Computed values

DFT-HSE06 gives MgMnTe2 [P-4m2] a clamped-ion dielectric permittivity ε(∞) of 5.50, a refractive index n of 2.34, an optical birefringence of 0.019, a below-gap reflectance of 0.162 and an electronic polarisability of 18.4 Å³ per formula unit.
r²SCAN+rVV10 predicts that In4Bi3 [R-3] has an electric field gradient V_zz at Bi of -16.4 ×10²¹ V/m², an EFG asymmetry (Bi) of 0.24, a magnitude of e²qQ/h at the Bi site of 167 MHz and a highest NQR transition frequency for Bi of 27.8 MHz.
DFT-HSE06 predicts that Cu2Hf3Rh [P4/mmm] has a V/N of 17.1 Å³ per atom.
DFT-r2SCAN gives Be2K2O9Si3 [P21/c] a V/N of 12.8 Å³ per atom.
r²SCAN shifted to the HSE06 gap with spin–orbit coupling predicts that Bi2Na3S6Sb [C2/m] has a real part of the refractive index at 589 nm with the electric field 36° off the a axis of 3.24, a RI at 589 nm (along b) of 3.89 and a refractive index at 51° from [001] at a wavelength of 589 nm of 3.98.
r²SCAN with spin–orbit coupling gives Cu6Hg3S12Sb4 [R3] a valence-band spin-splitting energy of 0.00 meV, a spin-splitting parameter α of the valence band of 0.15 eV Å, a spin splitting of the conduction band of 0.00 meV and a SOC-induced spin-splitting parameter α (conduction band) of 0.08 eV Å.
r²SCAN+SOC gives Ba5InSi2 [Fmmm] an electronic density of states near the Fermi level (within about 0.4 eV) of 0.812 states/eV per atom.
DFT-r2SCAN gives O7Rb2Sn4 [P-1] an average Bader charge of Rb of 0.85 e, an average Bader charge of Sn of 1.91 e and an average Bader charge of O of -1.33 e.
r²SCAN+rVV10 shifted to the HSE06 gap gives AlCl6Fr2Rb [Fm-3m] a direct absorption onset at α = 10 μm⁻¹ of 7.27 eV, an α_dir(589 nm) of 0.00 per μm and an ideal solar conversion efficiency of a 0.5 micron thick PV cell without phonon-assisted absorption of 0.0 %.
PET-MAD-S 1.6 (machine-learned potential) predicts that the (100) face of AlCa2F8 [C2/m] (13.1-Å-thick slab) has a specific surface energy of 0.74 J m-2.
SevenNet-l3i5 (machine-learned potential) predicts that Al3PtRu2 [P4/mmm] has a V/N of 13.8 Å³ per atom.
r²SCAN shifted to the HSE06 gap predicts that KPu(AsO4)2 [C2/m] has a RI at 589 nm (along b) of 1.96, a real part of the refractive index at 589 nm with the electric field 34° off the a axis of 1.98 and a refractive index at 32° from [001] at a wavelength of 589 nm of 2.00.
BEEF-vdW predicts that beta-BW [Cmcm] (uniaxial [010] strain of +0.8%) has a V/N of 10.5 Å³ per atom. Experiment gives unstrained BW (I41/amd) a volume of 10.27 Å³/atom (diffraction).
r²SCAN+rVV10 predicts that tetragonal BaSrTi2O6 (100) [perovskite (110)] covered by rhombohedral BaTiO3 (11-20) has an ideal work of separation (W_sep) of 2.89 J m-2 and a minimum distance across the interface d_min of 1.93 Å.
DFT-PBEsol predicts that Ca3Hf2ZrBi6 [C2/m] has a formation energy of -0.53 eV/atom.
DFT-r2SCAN predicts that CuP2YZn [P3m1] has an average ion-clamped dielectric constant of 15.59.
DFT-HSE06 predicts that Al4NiPdRu4 [Amm2] (-1.5% [001] uniaxial strain, lateral dimensions fixed) has an electronic density of states near the Fermi level (within about 0.2 eV) of 0.675 states/eV per atom, an elastic strain energy of 3.010 meV/atom and a stress along the uniaxial loading direction (positive for tension) of -4.926 GPa.
DFT-r2SCAN predicts that La3Ce2PuN6 [C2/m] has a N 2p projected DOS at the Fermi level (states/eV per N atom) of 0.037.
DFT-r2SCAN predicts that Ba2MgZn3Ge4 [P-4m2] has a λ_dip (reflectance) of 680 nm and a reflectance at the dip of 43 %.
DFT-r2SCAN predicts that Al3Ni5 [Pbam] has a width of the photon-energy range with hyperbolic dispersion of 0.00 eV and a mean imaginary part of the interband dielectric function from 800 to 2500 nm of 51.
DFT-r2SCAN gives HfRh4SiZn2 [P4/mmm] a formation energy of -0.83 eV/atom.
DFT-r2SCAN predicts that AlNb3V8 [P3m1] has a V/N of 14.8 Å³ per atom.
DFT-r2SCAN predicts that Ir2RhZn3Zr3 [P-62m] has a Zr 4d projected DOS at the Fermi level (states/eV per Zr atom) of 1.22, a Rh 4d projected DOS at the Fermi level (states/eV per Rh atom) of 0.54, an Ir 5d projected DOS at the Fermi level (states/eV per Ir atom) of 0.49 and a Zn 3d projected DOS at the Fermi level (states/eV per Zn atom) of 0.017.
WC predicts that Co2LaPbSi [I4mm] has an electronic density of states near the Fermi level (within about 0.2 eV) of 0.760 states/eV per atom.